First-principles data

At the r²SCAN level, HoTiGe [P4/nmm] shows a bulk modulus of 95 GPa. At the HSE06+D3 level, cubic SrGeO<sub>3</sub> (strontium metagermanate) [Pm-3m] shows a bulk modulus of 207 GPa. Measurements on it find a bulk modulus of 203 GPa (powder, synchrotron X-ray diffraction at 22-55 GPa). At the r2SCAN+rVV10 level, triclinic Na<sub>10</sub>H(CH<sub>3</sub>)(CN<sub>2</sub>)<sub>4</sub> [P-1] shows a bulk modulus of 43 GPa. At the r²SCAN level, VMn3Ga2C2 [P3m1] shows a bulk modulus of 162 GPa. According to r²SCAN, Zr2Ni4InAl [P-3m1] has a bulk modulus of 155 GPa. According to r²SCAN, monoclinic ZrTiO<sub>4</sub> (zirconium titanate) [C2/m] has a bulk modulus of 176 GPa. Experimentally, ZrTiO4 (columbite-type (alpha-PbO2), disordered cations, Pbcn) has a bulk modulus of 144 GPa (ceramic, 300 K, high-pressure x-ray diffraction). At the r²SCAN level, RhTi5S10 [P-1] shows a bulk modulus of 71 GPa. At the r²SCAN level, orthorhombic GaRu<sub>2</sub>Ca<sub>2</sub> [Immm] shows a bulk modulus of 88 GPa. According to r²SCAN, trigonal Ga<sub>2</sub>Ir<sub>2</sub>MgY [P-3m1] has a bulk modulus of 121 GPa. According to r2SCAN+rVV10, orthorhombic Ba<sub>5</sub>P<sub>9</sub> [Fdd2] has a bulk modulus of 44 GPa. At the r²SCAN level, tetragonal Cu<sub>2</sub>SrGeS<sub>4</sub> [I-42m] shows a bulk modulus of 61 GPa. At the r²SCAN level, Ta7WGe8As8 [P4mm] shows a bulk modulus of 160 GPa. According to PBEsol, orthorhombic B<sub>3</sub>AlN<sub>4</sub> [Amm2] has a bulk modulus of 308 GPa. According to vdW-DF3-opt2, antifluorite dimagnesium germanide [Fm-3m] has a bulk modulus of 52 GPa. In the lab, it shows a bulk modulus of 54.6 GPa (Voigt average from measured stiffnesses). According to r2SCAN+U, rhombohedral MoNbMg<sub>2</sub>O<sub>6</sub> [R3] has a bulk modulus of 180 GPa. According to PBEsol, tetragonal Zn<sub>3</sub>MgSe<sub>4</sub> [P-4m2] has a bulk modulus of 60 GPa. According to PET-OMAD-S (machine-learned potential), PdCu4Bi [F-43m] has a bulk modulus of 128 GPa. According to r²SCAN, trigonal HfLiRbF<sub>6</sub> [P-31c] has a bulk modulus of 27 GPa. At the r²SCAN level, orthorhombic ZnAgMg [Imma] shows a bulk modulus of 82 GPa. According to r2SCAN+rVV10, Be(H2PO2)2 [P41212] has a bulk modulus of 24 GPa. According to r2SCAN+rVV10, rhombohedral Ca<sub>3</sub>GeTe<sub>4</sub> [R3m] has a bulk modulus of 37 GPa. According to r²SCAN, Cd3Hg2STe4 [R3m] has a bulk modulus of 43 GPa. According to r²SCAN, tetragonal Ca(BF<sub>4</sub>)<sub>2</sub> (calcium tetrafluoroborate) [P4/nnc] has a bulk modulus of 25 GPa. According to r2SCAN+rVV10, tetragonal Cu<sub>4</sub>GeP<sub>8</sub> [I4<sub>1</sub>/a] has a bulk modulus of 99 GPa.